| formula | symmetry | case | measured | theory | remark | result |
|---|---|---|---|---|---|---|
| In4Au4BiSb3 | P-43m | on the lattice of In4Ni4BiSb3 | - | r²SCAN-L | - | average DOS within approximately ±0.4 eV of the Fermi level 0.452 states/eV per atom |
| B2 GaRh | - | - | - | HSE06 | - | average DOS within approximately ±0.4 eV of the Fermi level 0.287 states/eV per atom |
| titanium hafnium tantalum selenide (TiHf2TaSe8) | #12 | - | - | rev-vdW-DF2 | - | average DOS within approximately ±0.4 eV of the Fermi level 0.362 states/eV per atom |
| Ge3Si4C3 | #8 | neutral missing germanium atom (next to 4 Si), 30-atom host supercell | - | HSE06 | - | average DOS within approximately ±0.4 eV of the Fermi level 0.135 states/eV per atom |
| Y4As3Te | #194 | - | - | PBEsol | - | average DOS within approximately ±0.4 eV of the Fermi level 0.243 states/eV per atom |
| K2Mo3As3 | P-6m2 | V substituting for Mo (site 2 of 2), 1 in 12 | - | PBEsol | - | average DOS within approximately ±0.4 eV of the Fermi level 0.523 states/eV per atom |
| GaAl2Ag3Au3Y3 | #44 | - | - | MS-PBEl | - | average DOS within approximately ±0.4 eV of the Fermi level 0.366 states/eV per atom |
| Ti-Rh-Co compound Ti4Rh3Co | #123 | vanadium-on-titanium substitution (13-fold site), site fraction 1/16 | - | r²SCAN+rVV10 | - | average DOS within approximately ±0.4 eV of the Fermi level 0.852 states/eV per atom; degree of spin polarisation around E_F 11.08 %; highest spin moment of any atom 1.623 μB |
| NbWSi2C4 | P3m1 | B substituting for C (next to 1 Si and 3 W), 1 in 16 | - | HSEsol | - | average DOS within approximately ±0.4 eV of the Fermi level 0.242 states/eV per atom |
| Mo-Cu-Al compound MoCuAl10 | #2 | - | - | HSE06 | - | average DOS within approximately ±0.4 eV of the Fermi level 0.410 states/eV per atom |
| HfCuAl5 | P4/mmm | neutral Cu-on-Hf antisite, 28-atom cell | - | r2SCAN | - | average DOS within approximately ±0.4 eV of the Fermi level 0.351 states/eV per atom |
| Y-V-Pd compound Y3VPd12 | #123 | - | - | BEEF-vdW | - | average DOS within approximately ±0.4 eV of the Fermi level 0.535 states/eV per atom |
| copper molybdenum oxide (Cu6MoO8) | #200 | arsenic-on-oxygen substitution, site fraction 1/16 | - | r2SCAN | doubtful: the cells may be in different spin or electronic states, so their differences needn't come from the stated change | average DOS within approximately ±0.4 eV of the Fermi level 0.364 states/eV per atom; degree of spin polarisation around E_F -15.12 %; total spin moment m_s of the cell 2.928 μB |
| Mn-Fe-Co-Al compound Mn2FeCoAl8 | #139 | - | - | HSE06 | - | average DOS within approximately ±0.4 eV of the Fermi level 0.177 states/eV per atom; degree of spin polarisation around E_F -35.78 %; highest spin moment of any atom 1.391 μB |
| Y-Au-Li compound YAuLi | #8 | - | - | r²SCAN+SOC | - | average DOS within approximately ±0.4 eV of the Fermi level 0.671 states/eV per atom |
| Ga2NAs | #26 | - | - | TPSS | - | average DOS within approximately ±0.4 eV of the Fermi level 0.055 states/eV per atom |
| Au-Cu compound Au3Cu8 | #12 | neutral missing gold atom (next to 12 Cu), 33-atom host supercell | - | HSE06 | - | average DOS within approximately ±0.4 eV of the Fermi level 0.236 states/eV per atom |
| Mn-Ga compound Mn2Ga5 | #127 | at 12 GPa | Mn2Ga5 (P4/mbm) at ambient pressure: ordered moment = 1.777 μB (for Mn, neutron diffraction) | PBEsol | - | average DOS within approximately ±0.4 eV of the Fermi level 0.461 states/eV per atom; degree of spin polarisation around E_F -20.57 %; highest spin moment of any atom 1.851 μB |
| Y-Ta-Pt compound Y3TaPt12 | #123 | neutral missing platinum atom (site 2 of 5), 32-atom host supercell | - | r²SCAN+D3(BJ)-ATM | - | average DOS within approximately ±0.4 eV of the Fermi level 0.455 states/eV per atom |
| cadmium silver bismuth antimonide (Cd4Ag4Bi3Sb) | #107 | lattice parameters set to Mg4Ag4Bi3Sb values | - | HISS | - | average DOS within approximately ±0.4 eV of the Fermi level 0.264 states/eV per atom |
| gamma2-Al8Mn5 | #160 | palladium-on-manganese substitution (next to 6 Al and 6 Mn), site fraction 1/10 | - | r2SCAN | - | average DOS within approximately ±0.4 eV of the Fermi level 0.482 states/eV per atom; degree of spin polarisation around E_F -28.06 %; total spin moment m_s of the cell 26.66 μB; highest spin moment of any atom 3.598 μB |
| ZrGa2-type Al2Ti | - | antimony-on-titanium substitution, site fraction 1/12 | - | r2SCAN | - | average DOS within approximately ±0.4 eV of the Fermi level 0.465 states/eV per atom |
| Ag-In compound AgIn3 | #221 | neutral silver-on-indium antisite defect (8-fold site), 24-atom host supercell | - | LDA | doubtful | average DOS within approximately ±0.4 eV of the Fermi level 0.399 states/eV per atom |
| Ti-Pt-In compound Ti2Pt9In | #123 | neutral missing titanium atom, 24-atom host supercell | - | PBEsol | - | average DOS within approximately ±0.4 eV of the Fermi level 0.620 states/eV per atom |
| W2TiMoTe8 | P3m1 | - | - | rVV10 | - | average DOS within approximately ±0.4 eV of the Fermi level 0.314 states/eV per atom; polycrystalline shear modulus in the Voigt-Reuss-Hill approximation 22.21 GPa; isotropic Young's modulus in the Voigt–Reuss–Hill (VRH) scheme 55.75 GPa; C11 97.53 GPa; C12 30.57 GPa; C13 16.28 GPa |
| Sc3Ni8Sn | Cm | neutral Sc-on-Ni antisite (site 2 of 4), 36-atom cell | - | SCAN+rVV10 | - | average DOS within approximately ±0.4 eV of the Fermi level 0.768 states/eV per atom |
| Sc3GeN2 | #194 | at 1.5 GPa | - | PBEsol | - | average DOS within approximately ±0.4 eV of the Fermi level 0.203 states/eV per atom |
| La-Pd-Zn compound La4PdZn | #124 | gold-on-palladium substitution, site fraction 1/4 | - | PBEsol | - | average DOS within approximately ±0.4 eV of the Fermi level 1.351 states/eV per atom |
| Al8Au2PdZnY4 | #8 | +3% [001] uniaxial strain, lateral dimensions fixed | - | PBEsol | - | average DOS within approximately ±0.4 eV of the Fermi level 0.389 states/eV per atom; E_strained − E_unstrained 8.916 meV/atom; tension-positive uniaxial stress 4.886 GPa |
| Ti2VSe6 | C2/m | - | - | LDA | - | average DOS within approximately ±0.4 eV of the Fermi level 0.603 states/eV per atom; degree of spin polarisation around E_F 10.40 %; highest spin moment of any atom 0.348 μB |
| GeSiC2 | P3m1 | - | - | PBEsol | - | average DOS within approximately ±0.4 eV of the Fermi level 0.169 states/eV per atom |
| niobium nitride (Nb4N5) | #87 | phosphorus-on-nitrogen substitution (5-fold site), site fraction 1/20 | - | r2SCAN | - | average DOS within approximately ±0.4 eV of the Fermi level 0.241 states/eV per atom |